First-principles data

| Compound | Symmetry | Case | Theory | Remark | Result | experimental value |
|---|---|---|---|---|---|---|
| AuLaH | P4/nmm | - | r2SCAN | - | unscreened Drude plasma energy 3.90 eV; lowest plasmon energy 11.41 eV; absorptance averaged over the solar spectrum in the opaque limit 57 %; T_lum (film thickness 10 nm) 48 %; width of the photon-energy range with hyperbolic dispersion 0.00 eV; mean imaginary part of the interband dielectric function from 800 to 2500 nm 11 | - |
| PtMgNd | P-62m | - | r2SCAN | - | unscreened Drude plasma energy 3.45 eV; minimum unscreened plasma energy over polarizations 2.94 eV; lowest plasmon energy 12.28 eV; localised surface plasmon Q factor (−ε1/ε2) for 633 nm light 0.19; absorptance averaged over the solar spectrum in the opaque limit 39 %; T_lum (film thickness 10 nm) 27 % | - |
| Ni3Ca2P4 | P-4m2 | - | r2SCAN | - | average Ca Bader charge 1.38 e; average Ni Bader charge 0.00 e; average P Bader charge -0.69 e | - |
| Ga4In5Mg | P4/mmm | - | r2SCAN | - | calculated bandgap 0.00 eV | - |
| CaZnHf2N4 | Cmcm | - | r2SCAN | - | shear modulus 111 GPa; Young's modulus 273 GPa; lateral contraction ratio ν 0.23; ρ_calc 8.61 g/cm^3; bulk modulus B 171 GPa; universal anisotropic index 0.29 | - |
| FeTl3Cl5 | I422 | - | r²SCAN+U+rVV10 | - | average Tl Bader charge 0.76 e; average Fe Bader charge 1.30 e; average Cl Bader charge -0.72 e | - |
| Mo5V6Ti | P3m1 | - | r2SCAN | - | ρ_calc 7.93 g/cm^3; decomposition energy (negative if stable) 38 meV per atom; atomisation energy per atom 5.15 eV/atom; density of states at the Fermi level 0.82 per eV per atom | - |
| Pd3W | I4/mmm | at 5 GPa | r2SCAN | - | lowest ω_opt(Γ) (< 0 if imaginary) 126.8 cm^-1 | - |
| LiAgBa2Te2F2 | P-4m2 | - | SevenNet-l3i5 (machine-learned potential) | - | VRH shear modulus G 16.52 GPa; Young's modulus (Voigt–Reuss–Hill average) 43.36 GPa; elastic stiffness constant C11 70.92 GPa; elastic stiffness constant C12 21.92 GPa; elastic stiffness constant C13 29.17 GPa; elastic stiffness constant C33 48.06 GPa | - |
| Ca2Nb2O7 | P21/c | - | r2SCAN | - | atomic volume 14.8 Å³/atom | Ca2Nb2O7 (Pna21): volume = 12.73 Å³/atom (293 K, diffraction) |
| Ga2Pd2Sr | P4/nmm | - | r2SCAN | - | minimum Pd–Ga interatomic distance 2.53 Å; minimum Sr–Pd interatomic distance 3.32 Å | - |
| YBi2O4Br | P4/mmm | at 300 K | r2SCAN | - | κ_lat 7.4 W/m-K; isotopically pure lattice thermal conductivity 7.4 W/m-K; lattice thermal conductivity at a grain size of 100 nm 5.3 W/m-K; lattice thermal diffusivity αL 3.6 mm²/s; volumetric specific heat at constant volume 2.04 MJ/(m³ K); heat-capacity-weighted mean anharmonic linewidth relative to frequency (%) 2.6 | - |
| LiMg2InSe4 | Pmn21 | - | r²SCAN+rVV10 | - | energy above the convex hull 13 meV per atom; atomisation energy per atom 3.58 eV/atom; ρ_calc 3.88 g/cm^3 | - |
| IrTi2Ba4O10 | Cmce | - | r2SCAN | - | average Bader volume of Ba 23.0 Å^3; average Bader volume of Ti 7.0 Å^3; average Bader volume of Ir 11.8 Å^3; average Bader volume of O 13.6 Å^3 | - |
| Al3AgAs2Te2 | P-4m2 | point defect V_Al, site 2f at 0.5 0.5 0.28, in the growth that favours it most | r²SCAN+rVV10 with HSE06 band edges | - | energy of formation for net charge -3 with the electron chemical potential at the VBM 4.00 eV | - |
| InSr3Li2 | P-3m1 | - | r2SCAN | - | interband imaginary permittivity ε″ at 0.5 eV 74; interband imaginary permittivity ε″ at 0.75 eV 35; interband imaginary permittivity ε″ at 1 eV 16; interband imaginary permittivity ε″ at 1.25 eV 11; interband imaginary permittivity ε″ at 1.5 eV 8.6; interband imaginary permittivity ε″ at 2 eV 8.4 | - |
| Pt6IrMn | C2/m | - | r2SCAN | - | largest on-site spin moment (sphere-integrated) 4.01 μB | - |
| AlAg5Ca6 | Immm | - | r2SCAN | - | real relative permittivity (n² − k²) at 633 nm -5.3; optical dielectric constant (imaginary part, 633 nm) 6.4 | - |
| SbGaO3 | Pcca | - | mTASK | - | calculated bandgap 2.87 eV | - |
| tantalum heminitride | P-31m | N–Ta exchange defect, charge: 0 | r2SCAN | ends as another defect, in which an exchanged atom lies far from the site that it was given | antisite pair formation energy (nearby sites) 10.78 eV | - |
| InLi6Ba2 | P-3m1 | - | PBEsol | without LO-TO splitting | maximum zone-center phonon frequency (no LO-TO splitting) 307 cm^-1 | - |
| BeCdHgSe3 | Cm | - | TM | - | orientationally averaged effective hole mass (harmonic average) 0.224 m_e | - |
| MoErO4Cl | C2/m | - | r²SCAN+rVV10 | - | E_f -2.79 eV/atom | - |
| HfSnSiGeO7 | P1 | - | r2SCAN | - | lowest ω_opt(Γ) (< 0 if imaginary) 67.32 cm^-1 | - |
| InRbAsH | P3m1 | - | GW (G0W0 from HSE06) | - | calculated minimum direct band gap 1.786 eV | - |
| NiInGe | R-3m | - | r2SCAN | - | net spin moment 0.00 Bohr magnetons per atom | - |
| KCe2PaO6(O2) | P2/m | - | r²SCAN shifted to the HSE06 gap | - | direct absorption edge (α = 1 μm⁻¹) 2.95 eV; calculated blueshift of the absorption onset from the bandgap 0.08 eV; direct absorption edge (α = 10 μm⁻¹) 3.23 eV; absorption coefficient at 589 nm from direct transitions 0.00 per μm; ideal solar conversion efficiency of a 0.5 micron thick PV cell without phonon-assisted absorption 4.7 % | - |
| SrGa2Se2S2 | Cccm | holes | r²SCAN + spin-orbit coupling | - | thermoelectric power at room temperature and a carrier density of 1e+18 cm⁻³ 567 μV/K; thermoelectric power at room temperature and a carrier density of 1e+19 cm⁻³ 370 μV/K; thermoelectric power at room temperature and a carrier density of 1e+20 cm⁻³ 179 μV/K; thermoelectric power at room temperature and a carrier density of 1e+21 cm⁻³ 50 μV/K | - |
| magnesium tin nitride | Pna2_1 | n-type carriers | r²SCAN + spin-orbit coupling | - | (S²σ/τ)_max at room temperature 1.7 ×10¹⁰ W/(m K² s); (S²σ/τ)_max at T = 600 K 4.7 ×10¹⁰ W/(m K² s); (S²σ/τ)_max at T = 900 K 8.5 ×10¹⁰ W/(m K² s) | - |
| RbCdCO3F | P-6c2 | - | r2SCAN | - | maximum longitudinal piezoelectric stress coefficient 0.02 C/m2; maximum longitudinal piezoelectric coefficient d33* 0.5 pC/N; highest piezoelectric d constant for shear deformation 1.0 pC/N; absolute value of the hydrostatic piezoelectric charge coefficient 0.0 pC/N; maximum g33 over all directions 7.9 mV m/N; maximum k_t² 0.0 % | - |
| ZnAg4(001) slab | C2/m | 9.0 Å film | vdW-DF3-opt2 | doubtful: it includes the strain energy of another functional's geometry | surface energy γ 1.24 J/m^2 | - |
| Fe3Sr2O3S2 | Pbam | - | r2SCAN | - | energy above the convex hull 74 meV per atom; atomisation energy per atom 4.97 eV/atom; ρ_calc 5.08 g/cm^3 | - |